{"compound": "Fr2CuF8", "space_group": "I4/mmm", "method": "r2SCAN meta-GGA", "E_above_hull [meV/atom]": 0.0, "crystal density [g cm⁻³]": 5.50, "formation energy with SOC [eV atom⁻¹]": -1.805}
{"compound": "Ca6Ag2Al", "space_group": "Immm", "method": "r2SCAN meta-GGA", "ħω_p [eV]": 2.40, "RMS Fermi velocity [×10⁵ m/s]": 3.15, "product of electrical resistivity ρ and carrier mean free path λ [×10⁻¹⁶ Ω m²]": 30.4, "plasma frequency along the direction where it is lowest [eV]": 1.68, "maximum plasma frequency [eV]": 3.15, "product of resistivity and electron mean free path along the most favourable axis [×10⁻¹⁶ Ω m²]": 19.7}
{"compound": "C4H4AgN3O2", "space_group": "Pca2_1", "method": "r2SCAN+rVV10", "average Bader volume of Ag [Å3]": 21.1, "average Bader volume of C [Å3]": 7.3, "average Bader volume of O [Å3]": 16.3, "average Bader volume of N [Å3]": 11.6, "average Bader volume of H [Å3]": 5.6}
{"compound": "Sr3Au3Zn8", "space_group": "Immm", "method": "r2SCAN meta-GGA", "ħω_p [eV]": 4.61, "RMS Fermi velocity [×10⁵ m/s]": 6.42, "product of electrical resistivity ρ and carrier mean free path λ [×10⁻¹⁶ Ω m²]": 16.0, "plasma frequency along the direction where it is lowest [eV]": 4.20, "maximum plasma frequency [eV]": 5.03, "product of resistivity and electron mean free path along the most favourable axis [×10⁻¹⁶ Ω m²]": 13.1}
{"compound": "RuO(NO3)2", "space_group": "Immm", "method": "r2SCAN+rVV10", "average volume per atom [A^3/atom]": 13.7}
{"compound": "La3Ni4Ge4 (100) surface", "space_group": "Immm", "system": "terminated by La3Ni4Ge4 over La3Ni4Ge4", "method": "r2SCAN meta-GGA", "isotropic surface stress f (tensile positive) [N/m]": 1.1}
{"compound": "TiC", "space_group": "P63/mmc", "method": "GFN1-xTB (tight binding)", "average volume per atom [A^3/atom]": 10.4, "measured": "TiC (Fm-3m): volume = 10.13 Å³/atom (diffraction)"}
{"compound": "Ti2Ta", "space_group": "P2_1/m", "system": "Ag atom occupying a Ti lattice site (site 1 of 8), 1 out of 32", "method": "r2SCAN meta-GGA", "remark": "doubtful: the cells may differ in a second way, such as a distortion that only some of them made, so their differences needn't come from the stated change", "substitutional energy [eV]": 0.27}
{"compound": "Tl5PuSe4", "space_group": "C2/m", "method": "r2SCAN+rVV10", "ΔHf [eV atom⁻¹]": -0.80}
{"compound": "perovskite Mn2FeSbO6", "method": "r2SCAN+U", "C46 [GPa]": -0.5}
{"compound": "amorphous Ta76Zr13Hf11 oxide", "method": "r2SCAN with HSE06's shift", "remark": "a learned potential made the glass", "calculated band gap energy by the Tauc method [eV]": 4.781, "n (λ = 633 nm)": 2.108}
{"compound": "Bi2Ge2S7", "space_group": "C2/m", "method": "r2SCAN meta-GGA", "crystal density [g cm⁻³]": 4.520, "average nearest-neighbor distance [angstrom]": 2.307, "cell parameter a [angstrom]": 9.026, "b lattice parameter [angstrom]": 10.86, "c [angstrom]": 5.997, "β angle of the conventional unit cell [°]": 100.1}
{"compound": "CaInPuBr6", "space_group": "P-31c", "method": "r2SCAN+rVV10", "net spin moment [μ_B/atom]": 0.56}
{"compound": "C14H4S12", "space_group": "P-1", "system": "+2% uniaxial strain along [010]", "method": "r2SCAN+D3(BJ)", "electron band mass [m₀]": 2.58}
{"compound": "GdMgCu", "space_group": "P-62m", "method": "r2SCAN meta-GGA", "net spin moment [μ_B/atom]": 2.67, "measured": "saturation moment per atom = 2.433 μB (powder, 3 K, vibrating-sample magnetometry at 80 kOe)"}
{"compound": "2H-Ag", "method": "HSE06 hybrid DFT", "average volume per atom [A^3/atom]": 17.8, "measured": "volume = 17.81 Å³/atom (diffraction)"}
{"compound": "SrPtAl2Ge", "space_group": "I4mm", "method": "r2SCAN meta-GGA", "principal EFG component Vzz at the Sr site [×10²¹ V/m²]": 3.81, "Sr quadrupolar asymmetry parameter ηQ": 0.00, "magnitude of the Sr quadrupole coupling constant [MHz]": 28.1, "highest NQR transition frequency for Sr [MHz]": 4.69, "principal EFG component Vzz at the Al site [×10²¹ V/m²]": 2.49, "Al quadrupolar asymmetry parameter ηQ": 0.30}
{"compound": "Ti4AlC2Sb", "space_group": "P-6m2", "method": "r2SCAN meta-GGA", "remark": "metallic, and in good metals electrons carry most of the heat", "Pugh's ratio B/G": 1.47, "longitudinal sound velocity [km/s]": 7.27, "transverse wave speed cT [km/s]": 4.34, "mean acoustic wave velocity [km/s]": 4.81, "Debye temperature [K]": 588, "κph,min [W m⁻¹ K⁻¹]": 1.5}
{"compound": "HfIr3", "space_group": "Pm-3m", "system": "at 2 GPa", "method": "DFT-LDA", "remark": "without LO-TO splitting", "highest-frequency Γ mode without LO–TO splitting [cm-1]": 185}
{"compound": "ordered Ga1.5Al0.5NSb", "space_group": "Cmm2", "method": "PET-OMAD-S (machine-learned potential)", "lowest zone-center optical phonon frequency (negative if imaginary) [cm-1]": -225.9}
{"compound": "Al6PSb5", "space_group": "Pmmm", "method": "GGA-PBEsol", "density of states within about 0.4 eV of the Fermi energy [states/eV per atom]": 0.485}
{"compound": "ordered In0.6Al0.4As", "space_group": "R3m", "system": "uniaxial [0001] strain of +1.5%", "method": "r2SCAN meta-GGA", "remark": "without LO-TO splitting", "highest-frequency Γ mode without LO–TO splitting [cm-1]": 360}
{"compound": "Ta2Au (100) surface", "space_group": "Fmmm", "system": "9.1 Å thick layer", "method": "HSEsol", "calculated E_gap [eV]": 0.00}
{"compound": "Sc3SbTe2", "space_group": "Immm", "method": "r2SCAN meta-GGA", "net spin moment [μ_B/atom]": 0.00}